First-principles data

Compound, Space group, System, Functional, Remark, Result, experiment
RbLaO2, "R-3m, no. 166", at 300 kelvin, r²SCAN, -, median speed (heat carriers along the worst direction) 1.5 km/s; median lifetime (heat carriers along the worst direction) 9.3 ps, -
strontium hafnate (SrHfO3), "Cmcm, no. 63", -, HSE06, -, electronic permittivity 3.88; refractive index 1.97; birefringence 0.016; reflectance below the gap 0.107; electronic polarisability 8.00 Å³ per formula unit, -
BaSrVS4, "P21/m, no. 11", -, r²SCAN+rVV10, -, field gradient Vzz (Ba) 3.56 ×10²¹ V/m²; field gradient's asymmetry (Ba) 0.77; quadrupole coupling size (Ba) 20.3 MHz; highest NQR line (Ba) 11.1 MHz; field gradient Vzz (Sr) -3.31 ×10²¹ V/m²; field gradient's asymmetry (Sr) 0.96, -
BaZr(PO4)2, "P-3m1, no. 164", holes, HSE06 + spin-orbit coupling, "The holes are so heavy that they may hop rather than move in bands, which the calculation assumes", Seebeck coefficient at 600 K (doping 1e+18 per cm³) 865 μV/K; Seebeck coefficient at 600 K (doping 1e+19 per cm³) 666 μV/K; Seebeck coefficient at 600 K (doping 1e+20 per cm³) 468 μV/K; Seebeck coefficient at 600 K (doping 1e+21 per cm³) 269 μV/K, -
C12H16N2O5S, P-1, -, r²SCAN+rVV10, -, "electrons per atom (filled shells, C 2p) 2.8; band centre from the valence band top (filled shells, C 2p) -4.38 eV; electrons per atom (filled shells, H 1s) 0.6; band centre from the valence band top (filled shells, H 1s) -5.15 eV; electrons per atom (filled shells, O 2p) 4.8; band centre from the valence band top (filled shells, O 2p) -3.05 eV", -
Y2SSe2, "R3m, no. 160", fixed Bi2SSe2 cell, r²SCAN+D3(BJ), -, shear modulus (Hill average) 14.33 GPa; Young's modulus (Hill average) 36.08 GPa; elastic constant C11 90.09 GPa; elastic constant C12 24.40 GPa; elastic constant C13 6.86 GPa, -
Hf2(CN2)N2, P-3m1, -, r²SCAN, -, distance to the next valence band 0.63 eV, -
ZnAl2SiO6, C2/c, at 300 K, r²SCAN, -, lattice thermal conductivity 4.8 W/(m K); isotopically pure lattice thermal conductivity 4.9 W/(m K); lattice thermal conductivity in 100 nm grains 3.6 W/(m K); lattice thermal diffusivity 2.6 mm²/s; isochoric heat capacity 1.88 MJ/(m³ K); heat capacity weighted anharmonic linewidth percent of frequency 1.9, -
calcite-type scandium borate, "R-3c, no. 167", -, a thermal average over PBEsol's bands (fitted to HSE06's), -, electrons' conductivity mass on HSE06's bands 1.466 mₑ, -
La2ScSbO7, "Imma, no. 74", electrons, HSE06 + spin-orbit coupling, -, Seebeck coefficient at 900 K (doping 1e+18 per cm³) -563 μV/K; Seebeck coefficient at 900 K (doping 1e+19 per cm³) -366 μV/K; Seebeck coefficient at 900 K (doping 1e+20 per cm³) -181 μV/K; Seebeck coefficient at 900 K (doping 1e+21 per cm³) -52 μV/K, -
FeRh5Zn2, "I4/mmm, no. 139", -, r²SCAN, -, shear modulus 94.0 GPa; Young's modulus 246 GPa; Poisson ratio 0.31; density 10.8 g/cm³; hydrostatic bulk modulus 215 GPa; universal anisotropy index 1.1, -
SbH2Cl6, "C2/c, no. 15", -, HSE06, -, calculated least direct gap 0.92 eV; calculated band gap with spin-orbit coupling 0.90 eV, -
SbKr3F11, P-1, -, r²SCAN+rVV10, -, volume 16.3 Å³/atom, -
SrPt2B2C, "I4/mmm, no. 139", -, r²SCAN, -, field gradient Vzz (Sr) 3.99 ×10²¹ V/m²; field gradient's asymmetry (Sr) 0.00; quadrupole coupling size (Sr) 29.4 MHz; highest NQR line (Sr) 4.90 MHz; field gradient's asymmetry (B) 0.00, -
zinc telluride (ZnTe), "F-43m, no. 216", "Tb_Zn, at the defect's most favorable μ limit", r²SCAN+rVV10 with HSE06 band edges, -, formation energy with Fermi level in mid gap 1.80 eV, -
MoSi2-type Ti2Pd, "I4/mmm, no. 139", under biaxial strain of +1.5% in the (110) plane, vdW-DF3-opt2, -, volume 16.0 Å³/atom, unstrained Ti2Pd (I4/mmm): volume = 16.00 Å³/atom (diffraction)
Lu3Ir2Hg, P4/mmm, -, r²SCAN, -, plasma frequency 4.69 eV; rms Fermi velocity 6.25 ×10⁵ m/s; resistivity times mean free path 15.6 ×10⁻¹⁶ Ω m²; lowest plasma frequency 4.45 eV; highest plasma frequency 4.81 eV; resistivity times mean free path along best axis 14.8 ×10⁻¹⁶ Ω m², -
cadmium nitride (Cd3N2), "R-3c, no. 167", -, GGA-PBEsol, -, calculated band gap 0.00 eV, -
MoGa, "P4/nmm, no. 129", -, r²SCAN, -, resistivity times mean free path along worst axis 25.7 ×10⁻¹⁶ Ω m², -
PtSe2/InSe bilayer, -, -, HSE06 with r²SCAN's spin-orbit shift, -, calculated lower sheet's gap 2.388 eV; calculated upper sheet's gap 1.741 eV, -
TiNbMnRu, P4mm, -, r²SCAN, -, permittivity at 633 nm (ε1) 19; permittivity at 633 nm (ε2) 36, -
P63/mcm Ti5Si3(10-10) on I4/mmm Ba4Sb2O(001), -, -, r²SCAN+rVV10, -, shortest distance across 2.66 Å; interface dipole 1.41 eV, -
W4SeTe7, Pm, -, r²SCAN+rVV10, -, lattice constant a 6.085 Å; lattice constant b 3.513 Å; lattice constant c 14.17 Å; density 9.363 g/cm³; mean distance to the nearest neighbour 2.679 Å; β of the conventional cell 90.03 °, -
FeInIrO6, P-31c, 193Ir Mössbauer spectrum, r²SCAN, -, isomer shift against Ir metal (Ir) 0.73 mm/s, -